DFT results

Task: estimate the r²SCAN+rVV10 result for AlN(10-10) [P6_3mc] on AgAlO2(11-20) [P6_3/mmc].
Answer: work per unit area to separate the interface into two free surfaces 2.55 J m⁻², minimum atom–atom distance between film and substrate 1.83 Å and interfacial dipole energy 0.723 eV

Experimentally, unstrained VPt3 (Pm-3m) has a saturation moment per atom of 0.025 μB (4.2 K, high-field magnetization to 150 kOe).
Q: What does r²SCAN+rVV10 give for cubic VPt3 in Pm-3m, cubic (+3% uniaxial strain along [001], other dimensions held)?
A: The net magnetic moment μ is 0.33 μB/atom.

Q: What does r²SCAN with HSE06 band edges give for lithium substituting for strontium in rhombohedral Sr7Hf(BO3)6 in R-3, rhombohedral (site 18f at 0.04 0.46 0.32) (remark: further charges may be stable)?
A: The zero-phonon line (ZPL) for electron capture at q = 0 is 4.37 eV, the relaxation energy E_rel (electron capture, initial charge 0) is 1.41 eV, the average phonon energy ⟨ħω⟩ for electron trapping at a defect of charge 0 is 82 meV, the Huang–Rhys factor (lower bound) for electron capture in the 0 charge state is 17.1, the classical energy barrier to non-radiative electron capture by the defect in charge state 0 is 1.55 eV and the luminescence band maximum for radiative capture of an electron by the defect with charge 0 is 2.96 eV.

Task: estimate the DFT (r2SCAN) result for hexagonal HfTa2AlC2 in P6_3/mmc, hexagonal.
Answer: real permittivity ε′ at 633 nm 3.3 and imaginary part of the relative permittivity at 633 nm 23

Q: What does DFT (r2SCAN) give for the (210) facet of A15 V3Pt in Pm-3n, cubic?
A: The surface energy per unit area is 2.71 J m⁻².

Task: estimate the r²SCAN+D3(BJ) result for a free-standing 2D crystal of monoclinic TeSe2 in C2/m, monoclinic (4 layers).
Answer: me* 0.23 m_e

Task: estimate the r²SCAN+rVV10 result for C8H14CuO12 in P21.
Answer: elastic constant C11 110 GPa, elastic constant C12 17.8 GPa, elastic constant C13 8.9 GPa, elastic constant C22 49.8 GPa, elastic constant C23 16.6 GPa and elastic constant C33 27.6 GPa

As measured, CuSeO3 (P21/c) has an ordered moment of 0.46 μB (monoclinic, for Cu, 1.5 K, neutron diffraction).
Task: estimate the hybrid DFT (HSE06) result for monoclinic CuSeO3 in P2_1/c, monoclinic.
Answer: maximum magnitude of the atomic-sphere moment μ(Cu) 0.77 μ_B